Q: What does PET-OMat-S (machine-learned potential) give for NbCr2C2N [#38]?
A: The frequency of the lowest Γ-point optical mode (negative values denote imaginary frequencies) is 268.7 cm-1.

Q: What does LDA give for NaTaOCl4 [#5]?
A: The frequency of the lowest Γ-point optical mode (negative values denote imaginary frequencies) is 43.68 cm-1.

Task: estimate the PET-OMat-S (machine-learned potential) result for GdIr2Ga2 [#139] (uniaxially strained by +1% along [001]).
Answer: frequency of the lowest Γ-point optical mode (negative values denote imaginary frequencies) 65.03 cm-1

Task: estimate the PBEsol result for Mg6IrPd2 [P-3m1].
Answer: frequency of the lowest Γ-point optical mode (negative values denote imaginary frequencies) 64.40 cm-1, phonon-limited in-plane resistivity ρ_ab at room temperature 9.603 μΩ-cm, ρ_c (phonon-limited, 300 K) 11.01 μΩ-cm, electron-phonon coupling strength λ 0.252 and electron mean free path (EMFP) at room temperature 16.29 nm

Task: estimate the PBEsol result for In2SnS [#122] ((001)-plane biaxial strain: +1.5%, cell clamped out of plane).
Answer: frequency of the lowest Γ-point optical mode (negative values denote imaginary frequencies) 39.51 cm-1

Task: estimate the HSE06 result for Co2HfSi2 [#139] (-1% biaxial strain parallel to (110)).
Answer: frequency of the lowest Γ-point optical mode (negative values denote imaginary frequencies) 141.7 cm-1

Q: What does SevenNet-l3i5 (machine-learned potential) give for IrN2 [P21/c] (-1.2% uniaxial strain along [010])?
A: The frequency of the lowest Γ-point optical mode (negative values denote imaginary frequencies) is 115.4 cm-1.

Q: What does r²SCAN give for Zr5Zn [#189] (strained +0.75% in shear between [1-100] and [11-20])?
A: The frequency of the lowest Γ-point optical mode (negative values denote imaginary frequencies) is 70.66 cm-1.

Task: estimate the r2SCAN+D3(BJ) result for Mg3N2 [P63/mmc].
Answer: frequency of the lowest Γ-point optical mode (negative values denote imaginary frequencies) 143.8 cm-1, mean clamped-ion dielectric constant 4.886 and isotropically averaged refractive index n(λ → ∞) 2.211
In the lab, Mg3N2 (Ia-3) shows a refractive index of 2.3 (film, at 886 nm, spectroscopic ellipsometry).

Task: estimate the PBEsol result for NaO2Cl [C2/c].
Answer: frequency of the lowest Γ-point optical mode (negative values denote imaginary frequencies) 66.37 cm-1, mean clamped-ion dielectric constant 2.682 and isotropically averaged refractive index n(λ → ∞) 1.638

Task: estimate the PET-OMat-S (machine-learned potential) result for LiHfIrSn [#216].
Answer: frequency of the lowest Γ-point optical mode (negative values denote imaginary frequencies) 138.6 cm-1

Task: estimate the r²SCAN result for BaSiP2O8 [C2/m] (at 3 GPa).
Answer: frequency of the lowest Γ-point optical mode (negative values denote imaginary frequencies) 93.30 cm-1, mean clamped-ion dielectric constant 2.768 and isotropically averaged refractive index n(λ → ∞) 1.664

Q: What does PBEsol give for InB4N5 [#44] (under 3 GPa pressure)?
A: The frequency of the lowest Γ-point optical mode (negative values denote imaginary frequencies) is 158.8 cm-1, the κ_l,avg (300 K) is 80.89 W/mK and the orientation-averaged phonon thermal conductivity at room temperature for isotopically pure material is 86.94 W/mK.

Q: What does PET-MAD-S 1.6 (machine-learned potential) give for ordered AlP0.2As0.4Sb0.4 [#160]?
A: The frequency of the lowest Γ-point optical mode (negative values denote imaginary frequencies) is 42.08 cm-1, the κ_l,avg (300 K) is 28.61 W/mK, the κ_lat ⊥ c at room temperature is 34.26 W/mK and the orientation-averaged phonon thermal conductivity at room temperature for isotopically pure material is 28.94 W/mK.

Task: estimate the PBEsol+D3(BJ)-ATM result for tetragonal VIr.
Answer: frequency of the lowest Γ-point optical mode (negative values denote imaginary frequencies) 190.1 cm-1

Q: What does SevenNet-l3i5 (machine-learned potential) give for BeZnB [#216]?
A: The frequency of the lowest Γ-point optical mode (negative values denote imaginary frequencies) is 331.4 cm-1.

Q: What does PBEsol give for BeZn3Se4 [#6] (+1.6% biaxial strain parallel to (010))?
A: The frequency of the lowest Γ-point optical mode (negative values denote imaginary frequencies) is 55.83 cm-1, the mean clamped-ion dielectric constant is 6.965 and the isotropically averaged refractive index n(λ → ∞) is 2.639.

Task: estimate the HSE06 result for W2NbB2 [#127].
Answer: frequency of the lowest Γ-point optical mode (negative values denote imaginary frequencies) 88.16 cm-1

Q: What does PET-OMat-S (machine-learned potential) give for Al2B6N5P3 [#156]?
A: The frequency of the lowest Γ-point optical mode (negative values denote imaginary frequencies) is 85.34 cm-1.

Task: estimate the PBEsol result for Al3As2Sb [#119] (under 4 GPa pressure).
Answer: frequency of the lowest Γ-point optical mode (negative values denote imaginary frequencies) 58.84 cm-1, κ_l,avg (300 K) 25.93 W/mK, κ_lat ⊥ c at room temperature 29.44 W/mK and orientation-averaged phonon thermal conductivity at room temperature for isotopically pure material 26.21 W/mK

Task: estimate the BEEF-vdW result for Y2PtAl3 [#166].
Answer: frequency of the lowest Γ-point optical mode (negative values denote imaginary frequencies) 93.98 cm-1

Q: What does HSE06 give for ScNbO4 [C2/m]?
A: The frequency of the lowest Γ-point optical mode (negative values denote imaginary frequencies) is 85.47 cm-1.

Q: What does rVV10 give for Zr3S3SeTe2 [#8] (+1.5% biaxial strain parallel to (001))?
A: The frequency of the lowest Γ-point optical mode (negative values denote imaginary frequencies) is 32.04 cm-1.

Q: What does r²SCAN give for Si [#12]?
A: The frequency of the lowest Γ-point optical mode (negative values denote imaginary frequencies) is 98.71 cm-1, the κ_l,avg (300 K) is 63.20 W/mK and the orientation-averaged phonon thermal conductivity at room temperature for isotopically pure material is 65.77 W/mK.
When Si (diamond, Fd-3m) is measured, the thermal conductivity is 1.5 W/(cm K).